DFT results

Crystal; Space group; Theory; Mean linear expansion coefficient α at room temperature [ppm/K]; Overall Grueneisen parameter (T = 300 K); Isobaric heat capacity at room temperature [J/(mol K)]; 298.15 K entropy [J/(mol K)]; experiment
γ-MgAgSb; -; GGA-PBEsol; 16.26; 1.848; 74.31; 118.23; linear thermal expansion coefficient 21 10⁻⁶/K (300 to 693 K, high-temperature powder X-ray diffraction)
rock-salt KBr; Fm3̄m; PET-OMAD-S (machine-learned potential); 42.18; 1.628; 52.12; 97.70; linear thermal expansion coefficient 38.5 10⁻⁶/K (rocksalt), Grüneisen parameter 1.45, heat capacity 52.3 J/(mol K) (298 K), standard entropy 96.41 J/(mol K) (B1, 298 K)